With DFT (r2SCAN), we obtain for SrRhCu (No. 74) a volume of 18.5 Å³ per atom. Calculations on Sc5Cr (Cmmm) with hybrid DFT (HSE06) (remark: not the ground state; doubtful) yield a volume of 23.5 Å³ per atom. With r2SCAN+rVV10, we obtain for Rb₂YbCuCl₆ (No. 225) a volume of 26.1 Å³ per atom. Calculations on BaSr₃Mg₂Sb₄ (No. 8) with r2SCAN+SOC yield a volume of 35.6 Å³ per atom. Calculations on TaNb3V2C3 (P3m1) with DFT (r2SCAN) yield a volume of 13.0 Å³ per atom. Calculations on MnFe₄Ni₁₅ (No. 123) with DFT (r2SCAN) yield a volume of 10.9 Å³ per atom. With DFT (r2SCAN), we obtain for Ce2Ti2O5Se2 (I4/mmm) a volume of 16.7 Å³ per atom. With DFT (PBEsol), we obtain for Ta₃W₂Mo₃ (No. 47) (biaxial ε∥ = +1%, (001) plane) a volume of 16.4 Å³ per atom. With hybrid DFT (HSE06), we obtain for La₃In₄Ge₂ (No. 12) (biaxial ε∥ = -3%, (001) plane) a volume of 26.1 Å³ per atom. With DFT (r2SCAN), we obtain for CaCo12B6 (R-3m) a volume of 9.8 Å³ per atom. With r2SCAN+rVV10, we obtain for C₁₆H₁₃BrN₂O₅Pd (No. 2) a volume of 10.3 Å³ per atom. With r2SCAN+U, we obtain for BaCo₂(PO₄)₂·H₂O (No. 5) a volume of 11.8 Å³ per atom. In the lab, CeB6 (Pm-3m) shows a volume of 10.11 Å³/atom (100 K, diffraction). With rVV10, we obtain for cerium hexaboride (CeB₆) (No. 221) a volume of 10.0 Å³ per atom. With DFT (r2SCAN), we obtain for Ti₃GeN (No. 63) a volume of 13.4 Å³ per atom. Calculations on NaAgGa₂Te₄ (No. 82) (biaxial ε∥ = -2.25%, (001) plane) with PET-OMat-S (machine-learned potential) yield a volume of 33.1 Å³ per atom. Calculations on SrAu₄Bi₄ (No. 87) with HSEsol yield a volume of 26.4 Å³ per atom. In the lab, VH2 (Fm-3m) shows a volume of 6.49 Å³/atom (diffraction). Calculations on γ-vanadium dihydride (spin-paired calculation) with DFT (r2SCAN) yield a volume of 6.1 Å³ per atom. With DFT (r2SCAN), we obtain for Sr₅Cr₃F₁₉ (No. 1) a volume of 13.7 Å³ per atom. Experimentally, Ga2TeSe2 (I41md) has a volume of 28.26 Å³/atom (diffraction). Calculations on Ga₂TeSe₂ (No. 109) with r2SCAN+rVV10 yield a volume of 28.3 Å³ per atom. With DFT (r2SCAN), we obtain for MnAl₂B (No. 47) a volume of 12.0 Å³ per atom. Calculations on MgZn₃Se₂TeS (No. 8) with B1WC yield a volume of 23.7 Å³ per atom. Calculations on HoAl3Cl12 (P3112) with r2SCAN+rVV10 yield a volume of 29.4 Å³ per atom. With r2SCAN+rVV10, we obtain for RbNa₃Pa₄S₁₂ (No. 204) a volume of 25.7 Å³ per atom. Calculations on Hf2Zr2Pd (C2/m) with DFT (r2SCAN) yield a volume of 20.7 Å³ per atom.